First-principles data

Compound & Symmetry & Case & Theory & Remark & Result & experimental value \\
\hline
BeB12N2 & R-3m & - & the RPA on formation and cohesion (on r2SCAN's orbitals) & - & formation energy by the RPA -0.47 eV per atom; cohesive energy by the RPA 5.79 eV per atom & - \\
CoNi3Si8 & Pm-3m & (110) surface, ending in Ni2Si4 over CoNiSi4 & r²SCAN & - & work function 4.86 eV & - \\
Li3As & P63/mmc & - & r²SCAN & - & electron Frohlich coupling 0.645; electron polaron binding 27 meV; electron polaron mass 0.34 m_e; hole Frohlich coupling 1.10; hole polaron binding 46 meV; hole polaron mass 1.3 m_e & - \\
NbW2S3Te3 & Cm & substitutional selenium impurity at the sulfur site (SeS) (site 2 of 3), 1 of 9 replaced & r2SCAN+rVV10 & - & substitution energy 0.53 eV & - \\
NiRuAl2 & Fm-3m & - & r²SCAN & - & plasma frequency 4.88 eV; rms Fermi velocity 5.28 ×10⁵ m/s; resistivity times mean free path 13.5 ×10⁻¹⁶ Ω m² & - \\
spinel HgAl2Se4 & - & holes & r2SCAN+SOC & The undoped crystal's own electrons and holes change the coefficient by 10 μV/K or more up to 10¹⁸ per cm³ at 900 K, and the second set's often at heavier doping and lower temperature too. Those values hang on the gap, and on giving electrons and holes the same relaxation time. r2SCAN usually makes a gap too narrow. HSE06 gives these bands a gap of 1.27 eV & highest power factor over relaxation time (300 K) 23 ×10¹⁰ W/(m K² s); highest power factor over relaxation time (600 K) 47 ×10¹⁰ W/(m K² s); highest power factor over relaxation time (900 K) 61 ×10¹⁰ W/(m K² s) & - \\
Ti5NbAl2 & I4/mmm & - & r2SCAN+SOC & - & magnetic anisotropy constant -0.080 MJ/m³; magnetic anisotropy energy -0.067 meV per magnetic atom & - \\
monoclinic HfZrO4(102) on Ti(0001), which rearranged & - & - & r2SCAN+rVV10 & an idealized interface; this method failed its lab check & inverse interface capacitance with relaxed ions -1.0 m²/F; added equivalent oxide thickness with relaxed ions -0.4 Å & - \\
ordered W2Si0.25Ge0.75 & P422 & - & PBEsol & without LO-TO splitting & top optical phonon 445 cm⁻¹ & - \\
Cd4ZnSeTe4 & Cm & Al substituting for Cd (site 3 of 4), 25% Al & HSE06 & - & calculated widest gap near the Fermi level 1.372 eV; calculated gap between filled and empty levels 0.000 eV & - \\
U4Ru7Ge6 & Im-3m & - & r²SCAN & - & density 12.00 g/cm³; energy above competing phases -45 meV/atom; cohesive energy 5.83 eV/atom; states at Fermi level 1.12 per eV per atom & - \\
Cs2SrMnI2Br4 & I4/mmm & - & HSEsol & - & hole mass (harmonic mean over directions) 0.718 m_e; highest zone-centre vibration of the computed cell 173.7 cm⁻¹; largest spin moment on one atom 4.623 μB & - \\
LaTl/a-HfO2 stack & - & - & r²SCAN & a learned potential made the glass; this method failed a lab check: effective work function on HfO₂ & effective work function 3.25 eV & - \\
GdIrGe & Pnma & - & r²SCAN & - & electrons per atom (filled shells, Gd 5d) 2.2; band centre from the Fermi level (filled shells, Gd 5d) -2.77 eV; electrons per atom (filled shells, Gd 4f) 7.1; band centre from the Fermi level (filled shells, Gd 4f) -4.99 eV; electrons per atom (filled shells, Ir 5d) 8.0; band centre from the Fermi level (filled shells, Ir 5d) -2.85 eV & - \\
Sm2Cu2In & P4/mbm & - & r²SCAN & - & field gradient Vzz (Cu) 5.27 ×10²¹ V/m²; field gradient's asymmetry (Cu) 0.45; quadrupole coupling size (Cu) 28.0 MHz; highest NQR line (Cu) 14.5 MHz; field gradient Vzz (In) 9.65 ×10²¹ V/m²; field gradient's asymmetry (In) 0.00 & - \\
Hg3SSe2 & Cc & - & optB88-vdW & - & volume 29.1 Å³ per atom & - \\
LiTaS3 & Pnma & (010) biaxial strain, ε = +1% & PBEsol & - & calculated smallest direct gap 0.405 eV & - \\
YRuRh & Imma & - & r²SCAN & - & absorption of a small sphere in water (400 to 700 nm) 12 μm²/μm³; absorption of a small sphere in water (700 to 1350 nm) 3.0 μm²/μm³ & - \\
W3Cr5 & Amm2 & - & r²SCAN & - & magnetisation 0.012 T; spin polarisation at Fermi level -1 % & - \\
In2AsP & I-42d & - & r2SCAN+rVV10 & - & volume 26.8 Å³ per atom & - \\
La5Co2Ge & I4/mcm & - & r²SCAN & - & shear modulus 11.7 GPa; Young's modulus 32.5 GPa; Poisson ratio 0.38; density 6.93 g/cm³; hydrostatic bulk modulus 46.0 GPa; universal anisotropy index 0.71 & - \\
TiGeO4 & Cmmm & interstitial hydrogen atom (H_i) & HSE06 & further charges may be stable & transition level above valence band (+1/0) 2.90 eV; transition level below conduction band (+1/0) 0.00 eV & - \\
KAsSe2 & Cc & on the r2SCAN+rVV10 structure & QSGW with the vertex & - & calculated band gap 3.05 eV & - \\
KLaSiO4 & Pnma & - & r²SCAN & - & energy above hull 0.0 meV/atom; cohesive energy 6.17 eV/atom; density 4.61 g/cm³ & - \\
Ca4RhIn & C2/c & - & r²SCAN & - & field gradient Vzz (Rh) -13.8 ×10²¹ V/m²; field gradient's asymmetry (Rh) 0.16; field gradient Vzz (In) -6.98 ×10²¹ V/m²; field gradient's asymmetry (In) 0.77; quadrupole coupling size (In) 130 MHz; highest NQR line (In) 20.6 MHz & - \\
Y3SiTe2 & C2/c & - & r2SCAN+rVV10 & - & resistivity times mean free path along worst axis 33.6 ×10⁻¹⁶ Ω m² & - \\
BaY6Si3B6O24F2 & P3m1 & holes & r2SCAN+SOC & The holes are so heavy that they may hop rather than move in bands, which the calculation assumes & highest power factor over relaxation time (300 K) 9.0 ×10¹⁰ W/(m K² s); highest power factor over relaxation time (600 K) 9.1 ×10¹⁰ W/(m K² s) & - \\
tantalum & Im-3m & diffusion of the Zr_Ta-V_Ta complex, bcc & r²SCAN & - & migration barrier (in all three dimensions) 0.88 eV; top of the highest hop in which the guest moves 0.42 eV; activation energy of diffusion 3.41 eV; vacancy formation energy 3.05 eV; solute-vacancy binding energy (positive if they attract) 0.51 eV & - \\
ditungsten carbide & Pnnm & (100) face, C-terminated, with W beneath & r²SCAN & - & work function 5.46 eV & W2C (phase not stated): work function = 4.58 eV (Richardson value, A = 190 A/cm2K2, thermionic emission) \\
Ta2Ti2VN5 & P-6m2 & - & PBEsol & - & lowest optical phonon at the zone centre (negative if imaginary) 84.04 cm⁻¹; resistivity from phonons at 300 K (in the basal plane) 35.53 μΩ cm; resistivity from phonons at 300 K (along c) 200.6 μΩ cm; electron-phonon coupling constant λ 0.485; electrons' mean free path at 300 K 4.186 nm & - \\
GaO & P41212 & - & r²SCAN & - & strongest Raman line 110 cm-1; strongest Raman line percent of area 24; strongest Raman line efficiency 71 ×10⁻⁹ per cm per sr; total Raman efficiency 300 ×10⁻⁹ per cm per sr; mean electronic permittivity 3.76 & - \\
Ca4As3 & Pbam & - & r2SCAN+rVV10 & - & volume 25.5 Å³ per atom & volume = 25.64 Å³/atom (150 K, diffraction) \\